rhombohedral NiLaO3, j: 0.3, double counting: fixed, kelvin: 600; PBEsol+DMFT at 600 K with J = 0.3 eV and a fixed double counting, paramagnetic; energy gap from paramagnetic DMFT 0.0 eV; DMFT mass renormalization 1.7; linear specific-heat coefficient γ (DMFT, per f.u.) 6.7 mJ/(mol K²); largest long-time local moment (z component, paramagnetic DMFT) 0.3 μB; largest single-axis instantaneous local moment from dynamical mean-field theory 1.19 μB [experiment: NiLaO3 (R-3c): band gap 0 eV (a metal, no gap), Sommerfeld coefficient 11.7 mJ/(mol K²) (on a single crystal)]
Co2KAs2 (No. 139), double counting: fixed, kelvin: 600; PBEsol+DMFT at 600 K with a fixed double counting, paramagnetic; energy gap from paramagnetic DMFT 0.0 eV; DMFT mass renormalization 1.3; linear specific-heat coefficient γ (DMFT, per f.u.) 6.4 mJ/(mol K²); largest long-time local moment (z component, paramagnetic DMFT) 0.1 μB; largest single-axis instantaneous local moment from dynamical mean-field theory 1.43 μB [experiment: Co2KAs2 (I4/mmm): band gap 0 eV (a metal, no gap), Sommerfeld coefficient 6.9 mJ/(mol K²) (below 5 K, from the heat capacity, on a single crystal)]
millerite (nickel sulphide); PBEsol+DMFT at 600 K with a fixed double counting, paramagnetic; energy gap from paramagnetic DMFT 0.0 eV; DMFT mass renormalization 1.3; linear specific-heat coefficient γ (DMFT, per f.u.) 3.5 mJ/(mol K²); largest single-axis instantaneous local moment from dynamical mean-field theory 1.08 μB; largest long-time local moment (z component, paramagnetic DMFT) 0.1 μB [experiment: NiS (NiAs type, P63/mmc): Sommerfeld coefficient 6 mJ/(mol K²) (approximate, metallic high-temperature or high-pressure phase); NiS (hexagonal NiAs-type, low-temperature phase, P63/mmc): band gap 0.15 eV (single crystal, optical reflectivity)]
Ni2TiSn (Fm-3m), double counting: fixed, kelvin: 600; PBEsol+DMFT at 600 K with a fixed double counting, paramagnetic; energy gap from paramagnetic DMFT 0.0 eV; DMFT mass renormalization 1.3; linear specific-heat coefficient γ (DMFT, per f.u.) 6.8 mJ/(mol K²); largest long-time local moment (z component, paramagnetic DMFT) 0.1 μB; largest single-axis instantaneous local moment from dynamical mean-field theory 1.62 μB [experiment: Ni2TiSn (Heusler, Fm-3m): band gap 0 eV (a metal, no gap), Sommerfeld coefficient 6.88 mJ/(mol K²)]